Zr2WMo3 (R-3m) was studied in PET-OMat-S (machine-learned potential), where its Hill shear modulus equals 61.23 GPa, its Young's modulus (Voigt–Reuss–Hill average) equals 165.6 GPa, its single-crystal elastic constant C11 equals 269.5 GPa, its single-crystal elastic constant C12 equals 145.3 GPa, its single-crystal elastic constant C13 equals 140.8 GPa and its single-crystal elastic constant C33 equals 287.7 GPa.
NaLi2BiBr6 (R3) was studied in PET-OMat-S (machine-learned potential), where its Hill shear modulus equals 7.93 GPa, its Young's modulus (Voigt–Reuss–Hill average) equals 20.73 GPa, its single-crystal elastic constant C11 equals 30.69 GPa, its single-crystal elastic constant C12 equals 13.01 GPa, its single-crystal elastic constant C13 equals 10.72 GPa and its single-crystal elastic constant C33 equals 30.75 GPa.
Mg4Ga2AsPN8 (Pm) was studied in PBEsol, where its Hill shear modulus equals 78.91 GPa, its Young's modulus (Voigt–Reuss–Hill average) equals 202.6 GPa, its maximum zone-centre vibrational frequency of the computational cell equals 893.1 cm⁻¹, its Mg2GaPN4–Mg2GaAsN4 mixing energy (Pmn21 endmembers as reference) equals 4.368 meV/atom, its isotropic Poisson ratio (VRH) equals 0.284 and its polycrystalline longitudinal elastic wave velocity v_l equals 7.948 km/s.
Within PBEsol, Ti2W2CN3 (Pmm2) is found to have a Hill shear modulus of 197.1 GPa, a Young's modulus (Voigt–Reuss–Hill average) of 492.1 GPa, an isotropic Poisson ratio (VRH) of 0.248, a polycrystalline longitudinal elastic wave velocity v_l of 7.389 km/s, a transverse wave speed c_T in a polycrystalline solid of 4.275 km/s and a Debye characteristic temperature from elastic data of 656.7 K.
Al4NP2As (Pm) was studied in PBEsol, where its Hill shear modulus equals 47.45 GPa, its Young's modulus (Voigt–Reuss–Hill average) equals 122.1 GPa, its isotropic Poisson ratio (VRH) equals 0.286, its estimated Vickers hardness (empirical correlation) equals 7.164 GPa, its polycrystalline longitudinal elastic wave velocity v_l equals 7.273 km/s and its transverse wave speed c_T in a polycrystalline solid equals 3.979 km/s.
Within PET-MAD-S 1.6 (machine-learned potential), In3GaAs2Sb2 (Pmm2) is found to have a Hill shear modulus of 25.09 GPa, a Young's modulus (Voigt–Reuss–Hill average) of 64.49 GPa, an isotropic Poisson ratio (VRH) of 0.285, an estimated Vickers hardness (empirical correlation) of 3.789 GPa, a polycrystalline longitudinal elastic wave velocity v_l of 3.870 km/s and a transverse wave speed c_T in a polycrystalline solid of 2.122 km/s.
Ga5AlP4As2 (P3m1) was studied in PET-OMat-S (machine-learned potential), where its Hill shear modulus equals 40.46 GPa, its Young's modulus (Voigt–Reuss–Hill average) equals 99.92 GPa, its single-crystal elastic constant C11 equals 120.6 GPa, its single-crystal elastic constant C12 equals 34.69 GPa, its single-crystal elastic constant C13 equals 27.59 GPa and its single-crystal elastic constant C33 equals 144.6 GPa.
Cd2Mg2HgZnS6 (Cm) was studied in SevenNet-0 (machine-learned potential), where its Hill shear modulus equals 18.39 GPa, its Young's modulus (Voigt–Reuss–Hill average) equals 49.50 GPa, its maximum zone-centre vibrational frequency of the computational cell equals 331.0 cm⁻¹, its Cd2Hg3ZnS6–Cd2Mg3ZnS6 mixing energy (Cm endmembers as reference) equals 1.079 meV/atom, its isotropic Poisson ratio (VRH) equals 0.346 and its polycrystalline longitudinal elastic wave velocity v_l equals 4.322 km/s.
Zr3Co2In3 (P-62m) was studied in PET-OMat-S (machine-learned potential), where its Hill shear modulus equals 55.73 GPa, its Young's modulus (Voigt–Reuss–Hill average) equals 143.2 GPa, its single-crystal elastic constant C11 equals 186.5 GPa, its single-crystal elastic constant C12 equals 75.67 GPa, its single-crystal elastic constant C13 equals 79.92 GPa and its single-crystal elastic constant C33 equals 158.7 GPa.
ZnTiN2 (I-42d) was studied in PET-OMat-S (machine-learned potential), where its Hill shear modulus equals 56.81 GPa, its Young's modulus (Voigt–Reuss–Hill average) equals 151.6 GPa, its single-crystal elastic constant C11 equals 199.5 GPa, its single-crystal elastic constant C12 equals 119.8 GPa, its single-crystal elastic constant C13 equals 130.2 GPa and its single-crystal elastic constant C33 equals 210.7 GPa.
Within rVV10, Hf2SSe3 (Pm) is found to have a Hill shear modulus of 23.41 GPa, a Young's modulus (Voigt–Reuss–Hill average) of 57.78 GPa, an isotropic Poisson ratio (VRH) of 0.234 and a hole conductivity effective mass (directional harmonic mean) of 0.357 m_e.
Within PBEsol, MgZn3O4 (P-43m) is found to have a Hill shear modulus of 40.30 GPa, a Young's modulus (Voigt–Reuss–Hill average) of 110.2 GPa, a maximum zone-centre vibrational frequency of the computational cell of 532.4 cm⁻¹, a ZnO–MgO mixing energy (F-43m endmembers as reference) of -9.720 meV/atom, an isotropic Poisson ratio (VRH) of 0.367 and a polycrystalline longitudinal elastic wave velocity v_l of 6.213 km/s.
Pd3In (Pmm2) was studied in PET-OMAD-S (machine-learned potential), where its Hill shear modulus equals 37.50 GPa, its Young's modulus (Voigt–Reuss–Hill average) equals 104.3 GPa, its isotropic Poisson ratio (VRH) equals 0.392, its polycrystalline longitudinal elastic wave velocity v_l equals 4.285 km/s, its transverse wave speed c_T in a polycrystalline solid equals 1.809 km/s and its Debye characteristic temperature from elastic data equals 243.1 K.
Within PET-MAD-S 1.6 (machine-learned potential), Ba3STe2 (I4/mmm) is found to have a Hill shear modulus of 21.03 GPa, a Young's modulus (Voigt–Reuss–Hill average) of 52.23 GPa, a single-crystal elastic constant C11 of 60.25 GPa, a single-crystal elastic constant C12 of 29.06 GPa, a single-crystal elastic constant C13 of 10.77 GPa and a single-crystal elastic constant C33 of 81.61 GPa.
Mo2GaC (R3m) was studied in PET-OMat-S (machine-learned potential), where its Hill shear modulus equals 92.74 GPa, its Young's modulus (Voigt–Reuss–Hill average) equals 238.0 GPa, its single-crystal elastic constant C11 equals 279.0 GPa, its single-crystal elastic constant C12 equals 102.8 GPa, its single-crystal elastic constant C13 equals 148.1 GPa and its single-crystal elastic constant C33 equals 304.6 GPa.
InGa2Sb3 (Cmc21) was studied in PBEsol, where its Hill shear modulus equals 25.80 GPa, its Young's modulus (Voigt–Reuss–Hill average) equals 65.58 GPa, its isotropic Poisson ratio (VRH) equals 0.271, its estimated Vickers hardness (empirical correlation) equals 3.896 GPa, its polycrystalline longitudinal elastic wave velocity v_l equals 3.820 km/s and its transverse wave speed c_T in a polycrystalline solid equals 2.141 km/s.
Ti2NbCo6Ni3 (R3m) was studied in SevenNet-l3i5 (machine-learned potential), where its Hill shear modulus equals 56.41 GPa, its Young's modulus (Voigt–Reuss–Hill average) equals 153.4 GPa, its single-crystal elastic constant C11 equals 266.6 GPa, its single-crystal elastic constant C12 equals 154.9 GPa, its single-crystal elastic constant C13 equals 130.6 GPa and its single-crystal elastic constant C33 equals 273.8 GPa.
Li12Sb3As (Pm-3m) was studied in PET-OMat-S+D3(BJ) (machine-learned potential), where its Hill shear modulus equals 31.90 GPa, its Young's modulus (Voigt–Reuss–Hill average) equals 74.99 GPa, its maximum zone-centre vibrational frequency of the computational cell equals 443.5 cm⁻¹, its Li3Sb–Li3As mixing energy (Fm-3m endmembers as reference) equals 8.565 meV/atom, its isotropic Poisson ratio (VRH) equals 0.176 and its polycrystalline longitudinal elastic wave velocity v_l equals 4.779 km/s.
CdGeAs2 (Ama2) was studied in MACE-MPA-0 (machine-learned potential), where its Hill shear modulus equals 12.36 GPa, its Young's modulus (Voigt–Reuss–Hill average) equals 34.11 GPa, its isotropic Poisson ratio (VRH) equals 0.380, its polycrystalline longitudinal elastic wave velocity v_l equals 3.519 km/s, its transverse wave speed c_T in a polycrystalline solid equals 1.550 km/s and its Debye characteristic temperature from elastic data equals 173.6 K. When CdGeAs2 (I-42d) is measured, the shear modulus is 28 GPa, the Young's modulus is 74 GPa, the Poisson's ratio is 0.32, the longitudinal speed of sound is 3.78 km/s and the Debye temperature is 241 K (calorimetric, specific heat).
Within MACE-MPA-0 (machine-learned potential), CoIrNi2Cu2 (C2/m) is found to have a Hill shear modulus of 79.65 GPa, a Young's modulus (Voigt–Reuss–Hill average) of 210.3 GPa, an isotropic Poisson ratio (VRH) of 0.320, a polycrystalline longitudinal elastic wave velocity v_l of 5.123 km/s, a transverse wave speed c_T in a polycrystalline solid of 2.636 km/s and a Debye characteristic temperature from elastic data of 384.2 K.
Within PET-OMat-S (machine-learned potential), Pb2Sn2SeTe3 (R-3m) is found to have a Hill shear modulus of 19.48 GPa, a Young's modulus (Voigt–Reuss–Hill average) of 50.15 GPa, a single-crystal elastic constant C11 of 64.90 GPa, a single-crystal elastic constant C12 of 22.17 GPa, a single-crystal elastic constant C13 of 31.98 GPa and a single-crystal elastic constant C33 of 52.07 GPa.
Mg2Y3Zn (P-3m1) was studied in PET-OMAD-S (machine-learned potential), where its Hill shear modulus equals 23.67 GPa, its Young's modulus (Voigt–Reuss–Hill average) equals 60.62 GPa, its single-crystal elastic constant C11 equals 89.72 GPa, its single-crystal elastic constant C12 equals 30.34 GPa, its single-crystal elastic constant C13 equals 18.13 GPa and its single-crystal elastic constant C33 equals 101.3 GPa.
Cs2PuBr3Cl3 (P1) was studied in PET-OMat-S (machine-learned potential), where its Hill shear modulus equals 2.50 GPa, its Young's modulus (Voigt–Reuss–Hill average) equals 6.75 GPa, its maximum zone-centre vibrational frequency of the computational cell equals 261.1 cm⁻¹, its Cs2PuCl6–Cs2PuBr6 mixing energy (P-3m1 endmembers as reference) equals 2.396 meV/atom, its isotropic Poisson ratio (VRH) equals 0.349 and its polycrystalline longitudinal elastic wave velocity v_l equals 1.617 km/s.
Within PET-MAD-S 1.6 (machine-learned potential), VRu2Zn (P4/mmm) is found to have a Hill shear modulus of 80.88 GPa, a Young's modulus (Voigt–Reuss–Hill average) of 213.0 GPa, a single-crystal elastic constant C11 of 338.6 GPa, a single-crystal elastic constant C12 of 155.9 GPa, a single-crystal elastic constant C13 of 128.0 GPa and a single-crystal elastic constant C33 of 265.5 GPa.
Within PBEsol, Pb2Mg3SnS6 (P3m1) is found to have a Hill shear modulus of 36.61 GPa, a Young's modulus (Voigt–Reuss–Hill average) of 93.09 GPa, a single-crystal elastic constant C11 of 105.1 GPa, a single-crystal elastic constant C12 of 43.13 GPa, a single-crystal elastic constant C13 of 49.51 GPa and a single-crystal elastic constant C33 of 117.9 GPa.
Within MACE-MPA-0 (machine-learned potential), Mg3Zn3GeO8 (C2/m) is found to have a Hill shear modulus of 69.42 GPa, a Young's modulus (Voigt–Reuss–Hill average) of 178.2 GPa, a maximum zone-centre vibrational frequency of the computational cell of 555.2 cm⁻¹, a Mg6GeO8–Zn6GeO8 mixing energy (Fm-3m endmembers as reference) of -4.741 meV/atom, an isotropic Poisson ratio (VRH) of 0.283 and a polycrystalline longitudinal elastic wave velocity v_l of 6.817 km/s.
BaAu2Ga2 (P4/nmm) was studied in MACE-MPA-0 (machine-learned potential), where its Hill shear modulus equals 20.84 GPa, its Young's modulus (Voigt–Reuss–Hill average) equals 55.56 GPa, its single-crystal elastic constant C11 equals 93.45 GPa, its single-crystal elastic constant C12 equals 25.97 GPa, its single-crystal elastic constant C13 equals 46.27 GPa and its single-crystal elastic constant C33 equals 74.97 GPa.
Within PET-MAD-S 1.6 (machine-learned potential), YRhH6 (R-3m) is found to have a Hill shear modulus of 35.30 GPa, a Young's modulus (Voigt–Reuss–Hill average) of 90.62 GPa, a single-crystal elastic constant C11 of 131.2 GPa, a single-crystal elastic constant C12 of 34.49 GPa, a single-crystal elastic constant C13 of 38.99 GPa and a single-crystal elastic constant C33 of 141.2 GPa.
MnIr4 (I4/m) was studied in SevenNet-l3i5 (machine-learned potential) (remark: not the ground state), where its Hill shear modulus equals 123.5 GPa, its Young's modulus (Voigt–Reuss–Hill average) equals 326.7 GPa, its single-crystal elastic constant C11 equals 437.5 GPa, its single-crystal elastic constant C12 equals 224.7 GPa, its single-crystal elastic constant C13 equals 267.3 GPa and its single-crystal elastic constant C33 equals 376.9 GPa.
Within EAM (force field), Ta3Pt (Pm-3n) is found to have a Hill shear modulus of 51.15 GPa, a Young's modulus (Voigt–Reuss–Hill average) of 140.0 GPa, a single-crystal elastic constant C11 of 301.0 GPa, a single-crystal elastic constant C12 of 115.0 GPa, a single-crystal elastic constant C44 of 33.49 GPa and a maximum zone-centre vibrational frequency of the computational cell of 213.5 cm⁻¹.
Within PET-OMat-S (machine-learned potential), CaPd3Ge (Imma) (at the lattice parameters of BaPd3Ge) is found to have a Hill shear modulus of 19.24 GPa, a Young's modulus (Voigt–Reuss–Hill average) of 48.81 GPa, an isotropic Poisson ratio (VRH) of 0.269, a polycrystalline longitudinal elastic wave velocity v_l of 3.087 km/s, a transverse wave speed c_T in a polycrystalline solid of 1.736 km/s and a Debye characteristic temperature from elastic data of 203.8 K.
Within PET-OMat-S (machine-learned potential), HfZr3Mo2Si4 (Immm) is found to have a Hill shear modulus of 108.5 GPa, a Young's modulus (Voigt–Reuss–Hill average) of 265.2 GPa, a maximum zone-centre vibrational frequency of the computational cell of 441.9 cm⁻¹, a total energy with respect to the Amm2-ordered phase of -0.001 meV/atom, an isotropic Poisson ratio (VRH) of 0.222 and a polycrystalline longitudinal elastic wave velocity v_l of 6.423 km/s.